crystal  space group  system  observed  theory  remark  result
melt-quenched amorphous 49.5Ta2O5–16.2La2O3–14.4Nb2O5–19.8HfO2 (mol%)  -  -  -  r2SCAN+rVV10  a learned potential made the glass  k_min(300 K) in the Cahill-Pohl model 0.75 W m⁻¹ K⁻¹; Cahill minimum lattice thermal conductivity κ_min at high temperature 0.81 W m⁻¹ K⁻¹; longitudinal sound velocity v_l 4.10 km s⁻¹; transverse sound velocity v_t 2.15 km s⁻¹
HfSeTe  P-3m1  -  -  LAK  doubtful: it includes the strain energy of another functional's geometry  ΔE_f -1.15 eV/atom
BaNi2Bi2  C2/m  -  -  r2SCAN  -  lightness in the CIE L*a*b* color space 68; color coordinate a* 0.00; CIELAB yellow-blue coordinate b* 0.00; C* 0.00
Cc Ga2Se3(010) on R-3m MgAl2Se4(0001)  -  -  -  r2SCAN+rVV10  -  interfacial work of separation 0.18 J/m2; minimum distance across the interface d_min 3.54 Å; potential step due to the interface dipole 0.08 eV
GeIrS  P21/c  -  -  r2SCAN  -  1D u_rms(Ge) at 298 K 0.061 Å; 1D u_rms(Ir) at 298 K 0.052 Å; 1D u_rms(S) at 298 K 0.062 Å
MgNbMn4  F-43m  -  -  r2SCAN  metallic, and in good metals electrons carry most of the heat  Pugh's ratio B/G 0.85; P-wave velocity V_P 5.00 km s⁻¹; shear sound velocity 3.38 km s⁻¹; Debye sound velocity v_D 3.69 km s⁻¹; Debye temperature θ_D 450 K; minimum lattice thermal conductivity 1.1 W m⁻¹ K⁻¹
NaGaSiO4  I-4  -  -  PBEsol  without LO-TO splitting  highest phonon wavenumber at q = 0 (without LO–TO splitting) 910 cm⁻¹
In2GeO  I-42d  -  -  r2SCAN  -  wavenumber of the lowest-lying optical phonon at the Brillouin zone centre (negative if imaginary) 51.50 cm⁻¹
Sc2TaN3  Pnma  -  -  r2SCAN  -  elastic constant C11 509 GPa; elastic constant C12 119 GPa; elastic constant C13 157 GPa; elastic constant C22 554 GPa; elastic constant C23 121 GPa; elastic constant C33 510 GPa
Cs3IO5  Cmcm  Cl on O's site, site 8g at 0.19 0.75 0.25  -  r2SCAN with HSE06 band edges  -  unpaired electron number in the q = +1 state 0.00; unpaired electron number in the q = 0 state 1; unpaired electron number in the q = -1 state 0.00
Ca3Ir4Ga4  I-43m  -  -  r2SCAN  -  occupation n_5d per Ir atom 8.2; occupied Ir 5d band centre relative to E_F -2.69 eV; occupation n_4s per Ga atom 1.4; occupied Ga 4s band centre relative to E_F -6.70 eV; occupation n_4p per Ga atom 2.5; occupied Ga 4p band centre relative to E_F -2.83 eV
Sc3IrIn2Al3  P-62m  -  -  r2SCAN  -  bulk modulus B_0 93 GPa
CsNO3 (cesium nitrate)  R3m  -  CsNO3 (P31): bulk modulus = 19.2 GPa  r2SCAN+rVV10  -  bulk modulus B_0 20 GPa
Ba2SrUO6  P21/c  -  -  r2SCAN  -  Pugh's ratio B/G 2.38; P-wave velocity V_P 4.79 km s⁻¹; shear sound velocity 2.49 km s⁻¹; Debye sound velocity v_D 2.79 km s⁻¹; Debye temperature θ_D 320 K; minimum lattice thermal conductivity 0.81 W m⁻¹ K⁻¹
YCuSnSe3  Cmcm  119Sn Mössbauer spectroscopy  -  r2SCAN  -  Sn isomer shift relative to CaSnO3 or SnO2 3.96 mm/s; quadrupole splitting (QS) at the Sn site 0.33 mm/s; tin electric field gradient (V_zz) -3.92 ×10²¹ V/m²; EFG asymmetry parameter η at the Sn site 0.24
MgTi2N3  P-3m1  -  -  r2SCAN  -  V/N 9.7 Å3/atom
Ca2BiSbO6  P21/m  -  -  r2SCAN  -  E_hull 93 meV per atom; E_coh 4.79 eV/atom; ρ_calc 6.13 g/cc; formation energy E_f calculated with spin–orbit coupling (SOC) -2.129 eV/atom
Hf3Ni2PdAl3  P-62m  -  -  r2SCAN  -  real permittivity ε′ at 633 nm 9.1; ε″(633 nm) 31
MgScGaO4  Imma  F on O's site, site 8h at 0 0.01 0.25, in the growth that favours it most  -  r2SCAN with HSE06 band edges  further charges may be stable  defect formation energy with E_F halfway between the VBM and CBM -0.27 eV
γ-CuTi-type TiAg  -  600 K  -  r2SCAN  -  cubic-to-harmonic force ratio in percent at classical thermal displacements 22; % of heat-carrying phonon scattering from 4ph processes 18; percentage contribution of tunneling to thermal conductivity 3
CaCrNpO6  C2/c  -  -  r2SCAN  -  E_hull 81 meV per atom; E_coh 5.83 eV/atom; ρ_calc 5.90 g/cc; formation energy E_f calculated with spin–orbit coupling (SOC) -2.866 eV/atom
InMnF3  C2/m  (100) facet, slab thickness = 16.2 Å  -  PBEsol  not the ground state  CBM depth below vacuum 2.99 eV
CaNiPdO4  Imma  -  -  r2SCAN+U  -  maximum spin moment within an atomic sphere 1.69 μ_B; altermagnetic stabilisation energy, min E_other − min E_AM -5.3 meV per magnetic atom
BiF3 (bismuth fluoride)  P63/mmc  -  -  r2SCAN  -  splitting of the top two valence bands 0.00 eV
K(HF)(H2PO4)  P21/c  holes in the valence band  -  HSE06 + SOC  The holes are so heavy that they may hop rather than move in bands, which the calculation assumes  (S²σ/τ)_max at T = 900 K 2.4 ×10¹⁰ W/(m K² s)
antiperovskite Mn3InN  Pm-3m  -  -  r2SCAN  -  average Bader charge of Mn 0.74 e; average Bader charge of In -0.55 e; average Bader charge of N -1.67 e
YHf3  P63/mmc  -  -  r2SCAN  -  unscreened plasma energy of the conduction electrons 3.29 eV; lowest bare plasma energy over all polarisations 2.80 eV; lowest plasmon energy 15.96 eV; total solar absorptance of an opaque surface 42 %; light transmittance τ_v of a 10 nm layer 22 %; hyperbolic spectral bandwidth Δ(ħω) 0.00 eV
VZrPtS6  P3m1  lattice parameters set to HfZrPtS6 values  -  rVV10  -  wavenumber of the lowest-lying optical phonon at the Brillouin zone centre (negative if imaginary) -166.6 cm⁻¹
olivine-type NaTbGeO4  -  -  -  r2SCAN  -  elastic constant C11 164 GPa; elastic constant C12 64.5 GPa; elastic constant C13 69.3 GPa; elastic constant C22 154 GPa; elastic constant C23 59.3 GPa; elastic constant C33 161 GPa
Ag(111) on PdCoO2(01−12) (delafossite structure)  -  -  -  r2SCAN+rVV10  -  interfacial work of separation 1.57 J/m2; effective work of adhesion min(W_sep, 2γ_metal) 1.57 J/m2; wetting angle 74 °; interlayer distance at the interface 2.01 Å
Zr3Ni2Pd2Sb4  Pm  -  -  r2SCAN  metallic, and in good metals electrons carry most of the heat  Pugh's ratio B/G 2.74; P-wave velocity V_P 4.52 km s⁻¹; shear sound velocity 2.24 km s⁻¹; Debye sound velocity v_D 2.51 km s⁻¹; Debye temperature θ_D 276 K; minimum lattice thermal conductivity 0.68 W m⁻¹ K⁻¹
Pb2VO2(SeO3)2Cl  P21  -  volume = 15.75 Å³/atom (293 K, diffraction)  PBE  -  V/N 16.8 Å3/atom